Calculations on Ag₂In₂GeS₆ [Cc] with r²SCAN yield a stiffness coefficient c46 of -4.1 GPa. Calculations on Ba3Mg2Au4 [C2/m] with r²SCAN yield a shear modulus μ of 11.5 GPa, a modulus of elasticity of 31.1 GPa, a Poisson's ratio ν of 0.36, a ρ of 7.87 g/cm^3, a K of 34.1 GPa and an AU of 2.3. Calculations on free holes in mercury beryllium sulfide HgBeS₂ [Pna2₁] with HSE06+SOC yield a (PF/τ)_max (300 K) of 8.6 ×10¹⁰ W/(m K² s), a (PF/τ)_max (600 K) of 26 ×10¹⁰ W/(m K² s) and a (PF/τ)_max (900 K) of 41 ×10¹⁰ W/(m K² s). Calculations on La2Pd6BSb [R-3m] with r²SCAN yield an unscreened Drude plasma energy of 2.52 eV, a smallest principal Drude plasma energy ħω_p of 2.32 eV, a lowest plasmon energy of 10.47 eV, a total solar absorptance of an opaque surface of 48 %, a VLT (10 nm film) of 33 % and a hyperbolic spectral bandwidth Δ(ħω) of 0.00 eV. With r²SCAN, we obtain for intermetallic Ba₈PdAu₄ [R3̄m] a VLT (10 nm film) of 54 %, a hyperbolic spectral bandwidth Δ(ħω) of 0.00 eV and an average interband ε₂ between 800 and 2500 nm of 26. Calculations on Zr4RhFe [I422] with N12 yield a volume per atom of 18.8 A^3/atom. Calculations on the lanthanum tin selenide La₅SnSe₄ [I4/m] with r²SCAN+rVV10 yield an ε2^inter(3 eV) of 5.5 and an ε2^inter(5 eV) of 7.7. With r²SCAN, we obtain for orthorhombic chromium monoboride an a-axis lattice constant of 2.906 Å, a cell length b of 7.800 Å, a unit-cell edge length c of 2.903 Å, a ρ of 6.339 g/cm^3, a mean NN distance of 1.959 Å and an average distance d_avg from Cr to the 7 nearest atoms of 2.177 Å. Experimentally, it has a = 2.972, b = 7.865, c = 2.93 Å (powder, X-ray diffraction, on the paper's own axes) and a density of 6.17 g/cm³ (orthorhombic). Calculations on Zr4Pt2In5 [P2/m] with r²SCAN yield a stiffness coefficient c46 of 1.9 GPa. With r²SCAN+rVV10, we obtain for orthorhombic Y₄C₅(010) on cubic BN(110) a shortest interfacial contact distance of 1.62 Å and an interface dipole of -2.29 eV. Calculations on intermetallic MgScPt₂Ga₂ [P3̄m1] with PBEsol yield a volume per atom of 16.4 A^3/atom. With HSE06, we obtain for the point defect F_S in P₂TeS₆ [R3] (on the 9b lattice site at 0, 0.68, 0.14) a trap level Et − Ev (+/0) of 1.13 eV, a trap depth Ec − Et (+/0) of 0.86 eV, a trap level Et − Ev (0/-) of 1.43 eV and a trap depth Ec − Et (0/-) of 0.57 eV. With r²SCAN, we obtain for intermetallic Ba₈AgAu₂ [C2/m] a 5p orbital population per Ba atom (occupied states) of 6.0, a centre of gravity of the occupied Ba 5p states with respect to the top of the valence band of -14.58 eV, a 4d orbital population per Ag atom (occupied states) of 9.9, a centre of gravity of the occupied Ag 4d states with respect to the top of the valence band of -4.84 eV, a 5d orbital population per Au atom (occupied states) of 9.8 and a centre of gravity of the occupied Au 5d states with respect to the top of the valence band of -4.46 eV. With r²SCAN+rVV10, we obtain for U(P₂S₆)₂ [I4₁/a] a net magnetization of 0.12 μ_B/atom. With r²SCAN, we obtain for ordered Ta₀.₇₅Nb₀.₂₅As [C2] a volume per atom of 17.4 A^3/atom. With r²SCAN, we obtain for Ba2Ag3AuIn4 [P-4m2] a ρλ figure of merit along the worst transport axis of 48.1 ×10⁻¹⁶ Ω m².